Computed values

TiSe2 (space group Pca21) by DFT-HSE06 => cell volume per atom 20.1 Å³ per atom [measured: TiSe2 (P-3m1): volume 21.60 Å³/atom (diffraction)]
Mg5ZnTeS2Se3 (space group P1) by PET-OMat-S+D3(BJ) (machine-learned potential) => cell volume per atom 25.0 Å³ per atom
ordered MgSe0.6Te0.4 (space group Imm2) by PET-OMAD-S (machine-learned potential) => cell volume per atom 28.8 Å³ per atom
ordered Ga1.5Al0.5NAs (space group Cmm2) by DFT (LDA) => cell volume per atom 15.8 Å³ per atom